| Formula | Symmetry | System | Theory | Calculated band gap [eV] | lab value |
|---|---|---|---|---|---|
| Sr₄FeMoO₈ | C2/m | - | hybrid DFT (HSE06) | 1.19 | - |
| In₂SnSiP₄ | Fmm2 | - | hybrid DFT (HSE06) | 0.00 | - |
| Zr₂S | P6₃/mmc | under uniaxial strain of -1.5% in the [0001] direction | HSEsol | 0.00 | - |
| Li₃Mn₂Cl₈ | C2/m | - | r²SCAN+U | 0.00 | - |
| zircon-type HfSiO₄ | - | under uniaxial strain of +0.5% in the [001] direction | AM05 | 5.38 | unstrained HfSiO4 (amorphous): band gap 6.0 eV |
| KLi2Bi | Pmmn | - | HSEsol | 0.80 | - |
| Rb₃Ti₃O(PO₄)₃(P₂O₇) | Pca2₁ | structure from r2SCAN relaxation | mBJ | 3.26 | band gap 3.54 eV (orthorhombic, UV-Vis diffuse reflectance) |
| ZrNi₅B₂ | Immm | - | DFT (r2SCAN) | 0.00 | - |